Computed values

GdPt9 in R-3m by PBE => largest atomic moment 6.88 μB, magnetisation 0.00 T, size of the spin polarisation at Fermi level 0.0 %, lead of parallel spins over the best other order -2 meV per magnetic atom
Al3PAs2 in P3m1, -1% biaxial strain in the (10-10) plane by PBEsol => lowest optical phonon at the zone centre (negative if imaginary) 62.78 cm⁻¹, mean lattice thermal conductivity at 300 K 46.13 W/(m K), lattice thermal conductivity across the c axis at 300 K 50.92 W/(m K), lattice thermal conductivity along the c axis at 300 K 36.54 W/(m K), mean lattice thermal conductivity at 300 K with a single isotope of each element 46.13 W/(m K)
CuGeP2 in I-42d by PET-OMAD-S (machine-learned potential) (remark: without LO-TO splitting) => highest zone-center phonon 361 cm-1
Nb2Ni3Ge in P63/mmc by r2SCAN => density 9.04 g/cm³, energy above competing phases 24 meV/atom, cohesive energy 5.50 eV/atom, states at Fermi level 0.52 per eV per atom
zincblende InP in F-43m, -0.75% biaxial strain in the (001) plane by PBEsol => lowest optical phonon at the zone centre (negative if imaginary) 297.3 cm⁻¹, mean lattice thermal conductivity at 300 K 66.76 W/(m K), lattice thermal conductivity across the c axis at 300 K 65.92 W/(m K), lattice thermal conductivity along the c axis at 300 K 68.45 W/(m K), mean lattice thermal conductivity at 300 K with a single isotope of each element 67.52 W/(m K) [measured: unstrained InP (zincblende, F-43m): thermal conductivity = 70 W/(m K) (298 K), thermal conductivity = 0.7 W/(cm K) (300 K)]
Sr5Mo5Si6 in Cm by PBEsol => volume 23.2 Å³/atom
TaSeS in P-3m1 by r2SCAN+rVV10 (remark: the magnetic order is undecided) => magnetic moment 0.25 μB/atom
YO(OH) in P21/m by HSE06 => computed least direct gap 5.87 eV
ordered Ge0.125Si0.875 in P-4m2, -3% biaxial strain in the (001) plane by LDA (remark: doubtful: the gap is so narrow that the bands may be crossed or inverted) => computed smallest direct gap 0.679 eV
Ca2Cu2I in P-6m2 by r2SCAN => volume 25.8 Å³/atom
zincblende GaSb, at 1 GPa by PBEsol => Poisson's ratio (Hill average) 0.262, longitudinal speed of sound in a polycrystal 4.203 km/s, transverse speed of sound in a polycrystal 2.388 km/s, elastic Debye temperature 260.3 K [measured: GaSb (F-43m) at ambient pressure: Poisson's ratio = 0.248 (isotropic average of measured elastic constants), longitudinal speed of sound = 4.26 km/s (298 K), transverse speed of sound = 2.52 km/s, Debye temperature = 265 K (bulk value)]
NiTaTe5 in Cmcm by r2SCAN+rVV10 => computed band gap 0.00 eV